GaAg₂Te₂Br (#119) (element: Ag) was studied in a learned potential, harmonic, at constant volume, on a structure that the potential relaxed and DFT didn't, where its MLIP harmonic C_V(298 K) equals 145.2 J/(mol K). Within PET-MAD, by thermodynamic integration, Al₃ZnCa₂ (#194) is found to have a T_m (universal MLIP) of 998 K, a heat of fusion by a universal potential of 88.2 kJ/mol and a solid-to-liquid volume change predicted by a foundation-model potential of 10.9 %. AlRu₂Nb (#225) (under 12 GPa pressure) was studied in DFT-PBEsol, where its minimum optical phonon frequency ω_min at the Γ point (imaginary modes negative) equals 225.9 cm-1, its α_V/3 (300 K) equals 4.842 ppm/°C, its heat-capacity-weighted average of the mode Grüneisen parameters at 300 K equals 1.632, its heat capacity C_p at 300 K equals 89.64 J/(mol K) and its third-law entropy at 298.15 K equals 96.56 J/(mol K). Within PBEsol, quasi-harmonic to first order, at constant pressure, NbMo3 (Fm-3m) is found to have a constant-pressure heat capacity at 300 K calculated with PBEsol of 94.8 J/(mol K). GaAl2N3 (I-4m2) was studied in PET-OMAD-S (machine-learned potential), where its minimum optical phonon frequency ω_min at the Γ point (imaginary modes negative) equals 203.8 cm-1, its α_V/3 (300 K) equals 3.500 ppm/°C, its heat-capacity-weighted average of the mode Grüneisen parameters at 300 K equals 0.797, its heat capacity C_p at 300 K equals 97.80 J/(mol K) and its third-law entropy at 298.15 K equals 76.02 J/(mol K). CdZnS2 (P3m1) was studied in DFT-PBEsol, where its third-law entropy at 298.15 K equals 133.48 J/(mol K). Within PET-OMAD-S (machine-learned potential), ZnAlInSe4 (I-4) is found to have an α_V/3 (300 K) of 10.62 ppm/°C, a heat-capacity-weighted average of the mode Grüneisen parameters at 300 K of 0.748, a heat capacity C_p at 300 K of 164.92 J/(mol K) and a third-law entropy at 298.15 K of 256.62 J/(mol K). Within self-consistent phonons (a learned potential corrected by PBEsol, on DFT's structure as the potential relaxed it when warm), Hf₂NaPS₂ (#164) (temperature: 300) is found to have a vibrational entropy at 300 K by SCPH in a potential corrected to PBEsol of 178.8 J/(mol K) and a temperature above which SCPH gives no imaginary phonon modes (PBEsol-corrected potential) of 0.0 K. FeNaB₄ (#55) was studied in a learned potential, quasi-harmonic to first order, at constant pressure, on a structure that the potential relaxed and DFT didn't, where its C_p at 300 K (MLIP) equals 99.6 J/(mol K). In experiments on AlPd2Hf (cubic Heusler, Fm-3m) at ambient pressure, the linear thermal expansion coefficient is 14 10⁻⁶/K (293 to 723 K, high-temperature powder x-ray diffraction). Within DFT-PBEsol, L21 AlPd₂Hf (under 4 GPa pressure) is found to have a minimum optical phonon frequency ω_min at the Γ point (imaginary modes negative) of 88.89 cm-1, an α_V/3 (300 K) of 10.05 ppm/°C, a heat-capacity-weighted average of the mode Grüneisen parameters at 300 K of 2.260, a heat capacity C_p at 300 K of 98.56 J/(mol K) and a third-law entropy at 298.15 K of 159.76 J/(mol K). Experiment gives IrO2 (P42/mnm) a linear thermal expansion coefficient of 1.7 10⁻⁶/K (along c, 300 K), a heat capacity of 57.3 J/(mol K) (298 K) and a standard entropy of 51 J/(mol K) (tetragonal, 298 K). Within PET-OMAD-S (machine-learned potential), rutile iridium oxide (IrO2) is found to have a minimum optical phonon frequency ω_min at the Γ point (imaginary modes negative) of 170.0 cm-1, an α_V/3 (300 K) of 2.449 ppm/°C, a heat-capacity-weighted average of the mode Grüneisen parameters at 300 K of 0.758, a heat capacity C_p at 300 K of 51.90 J/(mol K) and a third-law entropy at 298.15 K of 49.50 J/(mol K). RhNaCs₂F₆ (#225) was studied in a learned potential, harmonic, on a structure that the potential relaxed and DFT didn't, where its edge ratio ν_high/ν_low of the lowest-lying vibrational band gap predicted by an ML potential (1 for a gapless spectrum) equals 1.14, its vibrational zero-point energy calculated with a machine learning force field equals 43.5 meV per atom and its vibrational contribution to the entropy at T = 298 K (ML potential) equals 292 J/(mol K).